Task: estimate the DFT-r2SCAN result for MnCoSn₄ in No. 87.
Answer: absolute local spin moment on Co including SOC 1.05 μB and total spin moment (SOC included) 1.02 μB per formula unit

Q: What does DFT-r2SCAN give for Ag₂MgGeO₄ in No. 82?
A: The energy above the convex hull is 42 meV/atom, the cohesion energy is 4.32 eV per atom and the D_calc is 5.70 g/cm^3.

Task: estimate the r2SCAN with HSE06 band edges result for Pm on Ag's site in AgTaS3 in Cmcm (in the growth that favours it most) (remark: further charges may be stable).
Answer: defect formation energy ΔH_D,q (q = +2, E_F = E_V) 1.48 eV, defect formation energy ΔH_D,q (q = +1, E_F = E_V) 1.76 eV and defect formation energy ΔH_D,q (q = 0, E_F = E_V) 2.12 eV

Q: What does r2SCAN+rVV10 give for NiHfTe₂ in No. 64?
A: The unscreened Drude plasma frequency ħω_p is 1.69 eV, the lowest of the three principal unscreened plasma energies is 0.95 eV, the lowest-energy plasmon is 17.96 eV, the solar absorptance at zero transmittance is 61 %, the T_lum (film thickness 10 nm) is 42 % and the width of the hyperbolic frequency range is 0.00 eV.

Q: What does r2SCAN+rVV10 give for C20H20Cu5N6O14 in P-1?
A: The in-plane electron mass is 23 m0, the m_e* (DOS) is 8.4 m0, the effective density of states in the conduction band at room temperature is 6.1e+20 cm⁻³, the energy distance to the next-lowest conduction band with the same spin orientation is 0.06 eV, the opposite-spin CB edge relative to the overall CB minimum is 0.46 eV and the density-of-states mass m_d* for holes is 15 m0.

Q: What does DFT-PBEsol give for Fe₂Pt in No. 227 (moments at tetrahedral angles)?
A: The mean distance to the closest neighbouring atom is 2.489 angstrom.

Task: estimate the DFT-r2SCAN result for LaY2In in P4/mmm.
Answer: occupation n_5s per In atom 1.2, mean energy of the filled indium 5s states measured from the Fermi level -5.66 eV, occupation n_5p per In atom 2.3 and mean energy of the filled indium 5p states measured from the Fermi level -1.84 eV

Task: estimate the r2SCAN with spin–orbit coupling result for electrons in Sr2PtO3 in Immm (remark: The undoped crystal's own electrons and holes change the coefficient by 10 μV/K or more up to 10¹⁸ per cm³ at 600 K and up to 10¹⁹ at 900 K, and the second set's often at heavier doping and lower temperature too. Those values hang on the gap, and on giving electrons and holes the same relaxation time. r2SCAN usually makes a gap too narrow. HSE06 gives these bands a gap of 1.98 eV).
Answer: 900 K Seebeck coefficient when doped to 1e+18 carriers per cubic centimeter -262 uV/K, 900 K Seebeck coefficient when doped to 1e+19 carriers per cubic centimeter -323 uV/K, 900 K Seebeck coefficient when doped to 1e+20 carriers per cubic centimeter -308 uV/K and 900 K Seebeck coefficient when doped to 1e+21 carriers per cubic centimeter -118 uV/K

Task: estimate the r2SCAN+rVV10 result for C₁₄H₁₄AgClN₄O₆ in No. 15.
Answer: 11 component of the elastic stiffness tensor in Voigt notation 24.8 GPa, 12 component of the elastic stiffness tensor in Voigt notation 16.1 GPa, 13 component of the elastic stiffness tensor in Voigt notation 21.1 GPa, 22 component of the elastic stiffness tensor in Voigt notation 43.7 GPa, 23 component of the elastic stiffness tensor in Voigt notation 17.8 GPa and 33 component of the elastic stiffness tensor in Voigt notation 93.0 GPa

Q: What does DFT-r2SCAN give for Hg₂TlAlCl₄ in No. 8 (remark: without LO-TO splitting)?
A: The highest optical phonon frequency at Γ is 499 cm^-1.

Task: estimate the DFT-r2SCAN result for a hole trapped by its own lattice distortion in Hg₂P₂O₇·2H₂O in No. 2.
Answer: trapping energy 0.68 eV, level position above the VBM 1.87 eV, structural distortion energy ΔE_dist 1.19 eV and activation energy for hopping 0.30 eV

Q: What does rev-vdW-DF2 give for a free-standing 2D crystal of GeBiSbS₄?
A: The CBM depth below vacuum is 5.2 eV.

Q: What does DFT-r2SCAN give for the (101̄1) facet of Ca₂Pt₁₂Si₇ in No. 147?
A: The WF is 4.3 eV.

Q: What does DFT-PBEsol give for Bi incorporated on the Se sublattice (4-fold site) in CaY₂Se₄ in No. 10 (1 in every 16 substituted)?
A: The net spin magnetic moment per cell is 1 μB and the max. atomic spin moment m_s is 0.354 μB.

Task: estimate the DFT (LDA) result for C11b Cr2Al in I4/mmm.
Answer: atomic volume 12 Å³/atom

Task: estimate the DFT-PBEsol result for MnGe in P213.
Answer: theoretical band-gap energy 0.0 eV
In experiments on MnGe (P213), the band gap is 0 eV (a metal, no gap).

Task: estimate the DFT-r2SCAN result for K₃B₆O₁₀Br in No. 160.
Answer: average K vibrational frequency ω_av 132 cm^-1, average B vibrational frequency ω_av 889 cm^-1, average O vibrational frequency ω_av 580 cm^-1 and average Br vibrational frequency ω_av 76 cm^-1

Q: What does r2SCAN+rVV10 give for the (112̄0) facet of CdInPSe in No. 160 (CdInPSe-terminated, with CdInPSe beneath, from the bulk band edges)?
A: The VBM depth below vacuum is 5.7 eV.

Task: estimate the DFT-r2SCAN result for Hf₂TiRh₄As₄ in No. 6.
Answer: EFG tensor eigenvalue V_zz for Ti -2.50 ×10²¹ V/m², asymmetry parameter η of the Ti EFG tensor 0.40, magnitude of e²qQ/h at the Ti site 14.9 MHz and highest Ti NQR frequency 3.15 MHz

Q: What does DFT-r2SCAN give for KV5S8 in Cm (at 600 K)?
A: The median heat-carrier speed in the least thermally conductive direction is 2.1 km/s and the median heat-carrier lifetime in the least thermally conductive direction is 7.8 ps.

Task: estimate the DFT-r2SCAN result for Sr₄MgSi₂N₆ in No. 70.
Answer: ω_max 927 cm^-1, highest longitudinal-optic mode frequency at the Brillouin zone centre 927 cm^-1, average phonon frequency ⟨ω⟩ 369 cm^-1, Debye temperature from the mean phonon frequency 707 K, largest phonon band gap 83 cm^-1 and phonon zero-point energy E_ZP 68.5 meV/atom

Task: estimate the PET-OMAD-S (machine-learned potential) result for Cd₂NH in No. 166.
Answer: lowest ω_opt(Γ) (< 0 if imaginary) -399.4 cm^-1

Task: estimate the r2SCAN+U result for Ca₃ErTi₄O₁₂ in No. 6 (remark: 4f levels left out).
Answer: theoretical band-gap energy 0.0 eV

Task: estimate the DD-RSH-CAM result for an O vacancy in BaSi₄O₉ in No. 188 (Wyckoff position 12l (0.11, 0.44, 0.11)) (remark: further charges may be stable).
Answer: E(2+/+) - E_VBM 3.79 eV, E_CBM - E(2+/+) 4.71 eV, E(+/0) - E_VBM 4.89 eV and E_CBM - E(+/0) 3.61 eV